DFT results

DFT (PBEsol) gives Cr2PdTe6 (P-31m) a unit-cell parameter a of 6.669 Å, a c-axis lattice parameter of 5.673 Å, a ρ_calc of 7.417 g/cc, an average distance from each atom to its closest neighbor of 2.659 Å, a shortest Te–neighbor distance in the first coordination shell of 2.652 Å and a distance from Te to its farthest first-shell neighbor of 2.708 Å. In the lab, CaMgC2O6 (R-3) shows a = 4.842, c = 15.95 Å (dolomite). PBE+D3 gives dolomite CaMgC2O6 (R-3, no. 148) a unit-cell parameter a of 4.832 Å and a c-axis lattice parameter of 15.977 Å. Experiment gives ThS2 (Pnma) a = 7.263, b = 4.267, c = 8.617 Å (diffraction, on the paper's own axes). DFT-LDA gives PbCl2-type ThS2 a unit-cell parameter a of 7.153 Å, a b-axis length of 4.194 Å and a c-axis lattice parameter of 8.510 Å. DFT (r2SCAN) gives Zr4NiGa (P4/mcc) (at 6 GPa) a unit-cell parameter a of 6.532 Å, a c-axis lattice parameter of 5.209 Å, a ρ_calc of 7.372 g/cc and an average distance from each atom to its closest neighbor of 2.687 Å. Experiment gives SnF4 (I4/mmm) a = 4.05, c = 7.93 Å (diffraction). DFT (PBEsol) predicts that SnF4 (I4/mmm) has a unit-cell parameter a of 4.105 Å and a c-axis lattice parameter of 8.174 Å. DFT (r2SCAN) gives BaSrGeAs2 (P21) (+0.75% biaxial strain in the (001) plane) a unit-cell parameter a of 7.630 Å, a b-axis length of 9.601 Å, a c-axis lattice parameter of 8.618 Å, a ρ_calc of 4.902 g/cc, an average distance from each atom to its closest neighbor of 2.723 Å and a shortest Ba–neighbor distance in the first coordination shell of 3.245 Å. DFT (PBEsol) gives BaSrCa2Pt (P4/mmm) a unit-cell parameter a of 5.707 Å, a c-axis lattice parameter of 5.936 Å, a ρ_calc of 4.296 g/cc and an average distance from each atom to its closest neighbor of 3.113 Å. When unstrained TlNO2 (P3121) is measured, a = 5.549, c = 7.323 Å (neutron powder diffraction). When unstrained TlNO2 (Pm-3m) is measured, the density is 5.7 g/cm³ (298 K). hybrid DFT (HSE06) gives TlNO2 (P3121, no. 152) ((0001) biaxial strain, ε = +1.2%) a unit-cell parameter a of 5.754 Å, a c-axis lattice parameter of 7.423 Å, a ρ_calc of 5.861 g/cc, an average distance from each atom to its closest neighbor of 1.667 Å, a shortest Tl–neighbor distance in the first coordination shell of 2.914 Å and a distance from Tl to its farthest first-shell neighbor of 3.335 Å. In the lab, V2MgO5 (Cmcm) shows a = 3.692 Å (X-ray diffraction, on the paper's own axes). DFT (r2SCAN) gives V2MgO5 (Cmcm, no. 63) (at 9 GPa) a unit-cell parameter a of 3.637 Å, a b-axis length of 9.673 Å, a c-axis lattice parameter of 10.68 Å, a ρ_calc of 3.645 g/cc, an average distance from each atom to its closest neighbor of 1.782 Å and a shortest Mg–neighbor distance in the first coordination shell of 1.966 Å. Measurements on VCl3 (R-3) find a = 6.012 Å (BiI3 type) and a density of 2.82 g/cm³ (293 K, pyknometry). r2SCAN+rVV10 gives VCl3 (R-3, no. 148) a unit-cell parameter a of 5.990 Å, a c-axis lattice parameter of 17.16 Å, a ρ_calc of 2.938 g/cc and an average distance from each atom to its closest neighbor of 2.377 Å. DFT (r2SCAN) gives AlNi2Pt6 (C2/m, no. 12) a unit-cell parameter a of 8.444 Å, a b-axis length of 3.889 Å, a c-axis lattice parameter of 8.060 Å, a ρ_calc of 17.12 g/cc, an average distance from each atom to its closest neighbor of 2.594 Å and a β (conventional cell) of 105.4 deg. DFT (r2SCAN) predicts that a substitutional As atom in alpha-Co (P63/mmc, no. 194) (1 out of 36) has a unit-cell parameter a of 2.478 Å, a c-axis lattice parameter of 4.028 Å, an average nearest-neighbor distance at the 12-coordinate dopant site of 2.517 Å and a change in average atomic volume of 1.190 %. DFT (r2SCAN) gives Zr3Sr4O10 (I4/mmm, no. 139) a unit-cell parameter a of 4.145 Å, a c-axis lattice parameter of 29.27 Å, a ρ_calc of 5.177 g/cc, an average distance from each atom to its closest neighbor of 2.211 Å, a shortest Zr–neighbor distance in the first coordination shell of 2.073 Å and a distance from Zr to its farthest first-shell neighbor of 2.103 Å. Measurements on Cd4As2I3 (Pa-3) find a = 12.993 Å (diffraction). r2SCAN+D3 predicts that Cd4As2I3 (Pa-3, no. 205) has a unit-cell parameter a of 13.029 Å. DFT (r2SCAN) predicts that Ni on the Rh site in A15 RhCr3 (1 out of 8) has a unit-cell parameter a of 4.579 Å, an average nearest-neighbor distance at the 12-coordinate dopant site of 2.487 Å and a change in average atomic volume of -0.971 %. DFT (r2SCAN) predicts that P on the As site (site 1 of 7) in Al7InAs7Sb (Cm, no. 8) (1 out of 21) has a unit-cell parameter a of 13.52 Å, a b-axis length of 4.090 Å, a c-axis lattice parameter of 14.19 Å, an average nearest-neighbor distance at the 4-coordinate dopant site of 2.413 Å and a change in average atomic volume of -0.451 %.